Task: estimate the DFT-r2SCAN result for ScTaCo2Bi2 (#31).
Answer: hole mass (along a) 0.46 m_e, hole mass (along c) 0.95 m_e and hole mass (along b) 44 m_e

Task: estimate the DFT-r2SCAN result for CaAg2Zn2 (I4/mmm).
Answer: reflectance (450 nm) 81 %, reflectance (550 nm) 84 %, reflectance (633 nm) 86 % and reflectance (650 nm) 86 %

Q: What does DFT-HSE06 give for BaIrO5 (#2)?
A: The computed least direct gap is 1.53 eV.

Task: estimate the r2SCAN+rVV10 result for La6CSe3S2 (C2/m).
Answer: resistivity times mean free path along worst axis 31.3 ×10⁻¹⁶ Ω m²

Task: estimate the r2SCAN+rVV10 result for C5H18CeClO10 (#2).
Answer: energy above hull 47 meV/atom, cohesive energy 4.36 eV/atom and density 2.20 g/cm³

Q: What does r2SCAN with HSE06 band edges give for interstitial O in Rb2WO4 (C2/m)?
A: The emission width at 300 K (hole capture at charge -1) is 0.84 eV.

Q: What does DFT-r2SCAN give for ZrAu2Zn2 (Cmcm)?
A: The mean Bader basin volume (Zr) is 13.6 Å³, the mean Bader basin volume (Au) is 21.9 Å³ and the mean Bader basin volume (Zn) is 14.1 Å³.

Task: estimate the DFT-PBEsol result for BaSr2NiO4 (#15) (at a pressure of 5 GPa).
Answer: lowest optical phonon at the zone centre (negative if imaginary) 81.19 cm⁻¹

Task: estimate the r2SCAN with HSE06 band edges result for substitutional Co on the Si site in Si2(CN2)N2 (#41) (reservoirs: phases into which the host would decompose) (remark: further charges may be stable).
Answer: formation energy with Fermi level in mid gap 1.47 eV

Q: What does r2SCAN+U give for Cu3MgFe4O12 (#204)?
A: The field gradient Vzz (Cu) is -12.5 ×10²¹ V/m², the field gradient's asymmetry (Cu) is 0.25, the quadrupole coupling size (Cu) is 66.4 MHz, the highest NQR line (Cu) is 33.5 MHz, the field gradient Vzz (Mg) is -0.26 ×10²¹ V/m² and the field gradient's asymmetry (Mg) is 0.00.

Task: estimate the r2SCAN+DMFT at 600 K with no U on the anions result for Nb2V4O9 (#60).
Answer: photon energy at which an insulator's absorption reaches 5 per μm by DMFT 1.8 eV, solar absorptance of an insulator's 200 nm film by DMFT 47 %, absorption coefficient at 633 nm by DMFT 6.6 per μm, reflectance at 633 nm by DMFT 21 % and gap of the paramagnet in DMFT's optics 1.5 eV

Task: estimate the r2SCAN+rVV10 result for vacancy-ordered double perovskite Cs2PtCl6 (#225).
Answer: energy above hull 0.0 meV/atom, cohesive energy 3.32 eV/atom, density 4.30 g/cm³ and formation energy with spin-orbit coupling -1.598 eV/atom
In experiments on it, the density is 4.197 g/cm³.

Q: What does r2SCAN+rVV10 give for KTl2BrF2 (P21/m)?
A: The field gradient Vzz (K) is 1.55 ×10²¹ V/m², the field gradient's asymmetry (K) is 0.17, the quadrupole coupling size (K) is 2.27 MHz, the highest NQR line (K) is 1.14 MHz, the field gradient Vzz (Br) is 6.64 ×10²¹ V/m² and the field gradient's asymmetry (Br) is 0.31.

Task: estimate the r2SCAN+rVV10 with HSE06 band edges result for P21/m ZrSe3(001)/Pn-3m Cu2O(110).
Answer: valence offset (film less substrate) -0.0469 eV and conduction offset (film less substrate) -1.05 eV

Task: estimate the DFT-r2SCAN result for Ca3Ru4Ga4 (#217).
Answer: interband ε2 (0.5 eV) 87, interband ε2 (0.75 eV) 60, interband ε2 (1 eV) 48, interband ε2 (1.25 eV) 41, interband ε2 (1.5 eV) 30 and interband ε2 (2 eV) 12

Task: estimate the DFT-r2SCAN result for BaPd2Ga (#194).
Answer: unscreened plasma energy of free electrons 4.52 eV, least unscreened plasma energy over polarisations 1.74 eV, lowest plasmon 9.62 eV, plasmonic quality −ε1/ε2 at 633 nm 0.41, sunlight absorbed by an opaque piece 39 % and daylight through a 10 nm film 46 %

Q: What does r2SCAN with HSE06 band edges give for a vacant Al site in InAlN2 (#33) (remark: further charges may be stable)?
A: The transition level above valence band (+3/+2) is 1.07 eV, the transition level below conduction band (+3/+2) is 1.71 eV, the transition level above valence band (+2/+1) is 1.63 eV, the transition level below conduction band (+2/+1) is 1.15 eV, the transition level above valence band (+1/0) is 1.65 eV and the transition level below conduction band (+1/0) is 1.13 eV.

Q: What does DFT-r2SCAN give for LaFeGe3 (100) (#107) (terminated by LaFeGe3 over LaFeGe3)?
A: The moment within spheres of topmost atoms (Fe) is 2.69 μB.

Task: estimate the r2SCAN+D3(BJ) result for NiTe (#166) (uniaxial strain ε = +2% along [1-100]).
Answer: density of states within about 0.2 eV of the Fermi level 0.665 states/eV per atom, mean Fermi velocity 5.137 10⁵ m/s, energy relative to the unstrained cell 1.895 meV/atom and uniaxial stress, positive in tension 1.434 GPa

Task: estimate the SevenNet-0+D3(BJ) (machine-learned potential) result for SrPdO3 (#63) (remark: doubtful: it relaxed to a cell whose proportions differ from the given one's by over 8%).
Answer: shear modulus (Hill average) 60.20 GPa, Young's modulus (Hill average) 156.1 GPa, highest zone-centre vibration of the computed cell 490.1 cm⁻¹, Poisson's ratio (Hill average) 0.296, longitudinal speed of sound in a polycrystal 5.626 km/s and transverse speed of sound in a polycrystal 3.028 km/s

Q: What does HSEsol give for monoclinic NaSbS2 (001) (t_film = 8.5 Å)?
A: The surface electron affinity is 3.8 eV.

Q: What does optB86b-vdW give for YW2B6 (#191)?
A: The energy of formation is -0.3 eV/atom.

Q: What does DFT-r2SCAN give for alpha-GaO(OH)?
A: The field gradient Vzz (Ga) is 2.47 ×10²¹ V/m², the field gradient's asymmetry (Ga) is 0.86, the quadrupole coupling size (Ga) is 10.2 MHz, the highest NQR line (Ga) is 5.70 MHz, the field gradient Vzz (H) is 2.81 ×10²¹ V/m² and the field gradient's asymmetry (H) is 0.02.

Q: What does DFT-r2SCAN give for the (100) surface of Hf5Ru8In5 (I4/m)?
A: The surface energy is 1.7 J/m2.

Q: What does DFT-HSE06 give for C5H4O2N4 (#2)?
A: The computed least direct gap is 3.18 eV.

Task: estimate the r2SCAN with HSE06 band edges result for interstitial Bi in YBi(PO4)2 (#119) (remark: further charges may be stable).
Answer: unpaired electrons (charge +3) 0.00, unpaired electrons (charge +2) 1, unpaired electrons (charge +1) 0.00, unpaired electrons (charge 0) 1, unpaired electrons (charge -1) 0.00 and unpaired electrons (charge -2) 1

Task: estimate the HSE06+D3(BJ) result for AlGa5Te6 (#8) (remark: doubtful: the k-mesh, or the interpolation on it, may be too coarse).
Answer: bulk modulus 33 GPa

Task: estimate the vdW-DF-cx result for zircon TbVO4.
Answer: lattice constant a 7.152 Å and lattice constant c 6.277 Å
Experimentally, it has a = 7.15, c = 6.31 Å (diffraction).

Q: What does HISS give for a (010) surface slab of Cu5Sb (≈8 Å thick, Sb → Bi substitution at the outermost Sb sites) (remark: doubtful)?
A: The density of states within about 0.2 eV of the Fermi level is 0.150 states/eV per atom.

Task: estimate the DFT-r2SCAN result for the Pt3La/a-ZrO2 interface (remark: a learned potential made the glass).
Answer: work function of the parted electrode 3.10 eV and unrelaxed work of separation 2.52 J/m²

Q: What does DFT-r2SCAN give for Sr2Mg3Ag (R-3m)?
A: The mean Bader basin volume (Sr) is 23.6 Å³, the mean Bader basin volume (Mg) is 27.3 Å³ and the mean Bader basin volume (Ag) is 45.1 Å³.

Task: estimate the PET-MAD-S 1.6 (machine-learned potential) result for BaAuZn2Sn (#107).
Answer: lowest optical phonon at the zone centre (negative if imaginary) 48.06 cm⁻¹